Calculated properties

hybrid DFT (HSE06) run on Hg2GeO4 in Fddd, F on O's site finished: E(+/0) - E_VBM = 2.24 eV, E_CBM - E(+/0) = 0.04 eV
r2SCAN+rVV10 run on cubic HfC (100) on cubic NaBr (100) (remark: this method failed a lab check: work of separation) finished: ideal work of separation = 0.359 J/m^2
DFT (PBEsol) run on ScZrSn in I4mm finished: lowest ω_opt(Γ) (< 0 if imaginary) = 158.0 1/cm
r2SCAN+SOC run on SnSO₄ in No. 2, hole transport finished: 600 K Seebeck coefficient when doped to 1e+18 carriers per cubic centimeter = 609 μV K⁻¹, 600 K Seebeck coefficient when doped to 1e+19 carriers per cubic centimeter = 412 μV K⁻¹, 600 K Seebeck coefficient when doped to 1e+20 carriers per cubic centimeter = 220 μV K⁻¹, 600 K Seebeck coefficient when doped to 1e+21 carriers per cubic centimeter = 72 μV K⁻¹
r2SCAN+rVV10 run on RaGa₂I₈ in No. 12 finished: electron occupation of the 4s subshell per gallium atom = 1.1, occupied Ga 4s band centre relative to the VBM = -6.83 eV, electron occupation of the 4p subshell per gallium atom = 1.8, electron occupation of the 5p subshell per iodine atom = 5.3, occupied I 5p band centre relative to the VBM = -1.32 eV
r2SCAN with HSE06 band edges run on polar orthorhombic ZrO₂, N incorporated on the O sublattice (N_O), Wyck. 4a, frac. coords. 0.13 0.43 0.36 (remark: further charges may be stable) finished: PL FWHM (300 K, electron capture, initial charge 0) = 0.63 eV
DFT (r2SCAN) run on Pd₅Ge₃ in No. 15 finished: enthalpy of formation = -0.41 eV per atom
r2SCAN+rVV10 with HSE06 band edges run on R-3m KNdS2(0001) on I4/mmm Ca2ZnN2(001) (remark: 4f levels left out) finished: hole barrier from KNdS₂ into Ca₂ZnN₂ = -0.90 eV, electron barrier from Ca₂ZnN₂ into KNdS₂ = 0.58 eV
PET-MAD-S 1.6 (machine-learned potential) run on Sc2Au2Cd3 in R-3m, -3.6% biaxial strain in the (0001) plane, other dimensions held finished: E_strained − E_unstrained = 37.49 meV/atom, avg. in-plane stress (+ = tension) = -8.970 GPa
r2SCAN+D3(BJ) run on ScBrI2 in C2/m (remark: without LO-TO splitting) finished: highest optical phonon frequency at Γ = 263 1/cm
DFT (r2SCAN) run on Li₅Sn₂ in No. 166 finished: D(E_F) = 0.15 per eV per atom
DFT (r2SCAN) run on YPd₂Au in No. 123 finished: real part of the relative permittivity at 633 nm = 1.0, imaginary relative permittivity (2nk) at 633 nm = 23
PBEsol+D3(BJ) run on KMgBiCl6 in P312, at 3 GPa finished: hole effective mass m_h* harmonically averaged over directions = 1.924 m_e
DFT (r2SCAN) run on Ni₄B₃/Si (001) Schottky junction finished: interface energy = 0.61 J/m^2
r2SCAN+U run on Ca2V(HPO4)2(PO4)·H2O in C2/c finished: electric field gradient V_zz at Ca = -5.23 ×10²¹ V/m², EFG asymmetry parameter η at the Ca site = 0.25, Ca quadrupolar coupling magnitude = 5.16 MHz, highest pure quadrupole resonance frequency of calcium = 1.10 MHz, electric field gradient V_zz at V = -8.10 ×10²¹ V/m², EFG asymmetry parameter η at the V site = 0.60
DFT (r2SCAN) run on Zr3Pd2In3 in P-62m finished: real part of the relative permittivity at 633 nm = -0.03, imaginary relative permittivity (2nk) at 633 nm = 22
r2SCAN+U run on Sr16Fe16O43 in P-1 finished: saturation magnetization = 0.20 T, spin polarization at the Fermi level = 28 %
hybrid DFT (HSE06) run on wurtzite AlN in P63mc, Si on Al's site next to Zr on Al's site (remark: the host may rearrange around Si_Al–Zr_Al(-2)) finished: binding energy E_b (isolated defects minus complex) for Fermi energy at the conduction band edge = 1.48 eV
HSE06+SOC run on IrSiTe in No. 14, electrons as charge carriers finished: 600 K Seebeck coefficient when doped to 1e+18 carriers per cubic centimeter = -733 μV K⁻¹, 600 K Seebeck coefficient when doped to 1e+19 carriers per cubic centimeter = -535 μV K⁻¹, 600 K Seebeck coefficient when doped to 1e+20 carriers per cubic centimeter = -339 μV K⁻¹, 600 K Seebeck coefficient when doped to 1e+21 carriers per cubic centimeter = -157 μV K⁻¹
r2SCAN+D3(BJ) run on C₂H₆Br₂SSe in No. 14 finished: lattice constant a = 6.529 angstrom, b = 6.945 angstrom, unit-cell parameter c = 16.14 angstrom, theoretical density = 2.779 g/cm3, ⟨d_NN⟩ = 1.497 angstrom, conventional-cell β = 100.7 °; vs experiment: a = 6.518, b = 6.895, c = 16.17 Å (single crystal, 100 K, single-crystal X-ray diffraction, on the paper's own axes)
r2SCAN+U run on MnAl2TeO8 in Cmmm, at 600 K finished: lattice thermal conductivity along the a axis = 17 W/(m·K), lattice contribution to the b-axis thermal conductivity = 9.9 W/(m·K), c-axis lattice thermal conductivity = 20 W/(m·K)
hybrid DFT (HSE06) run on Cu₃P₈S₆Cl₃ in No. 62 finished: computed energy gap = 2.95 eV
DFT (r2SCAN) run on K₂Pd(OH)₆ in No. 148 finished: C15 = -2.0 GPa
DFT (r2SCAN) run on CoNi2Pt in P4/mmm finished: electron occupation of the 3d subshell per cobalt atom = 7.7, DOS-weighted average of E − E_F over occupied Co 3d states = -2.78 eV, electron occupation of the 3d subshell per nickel atom = 8.8, DOS-weighted average of E − E_F over occupied Ni 3d states = -2.27 eV, electron occupation of the 5d subshell per platinum atom = 9.0, DOS-weighted average of E − E_F over occupied Pt 5d states = -4.12 eV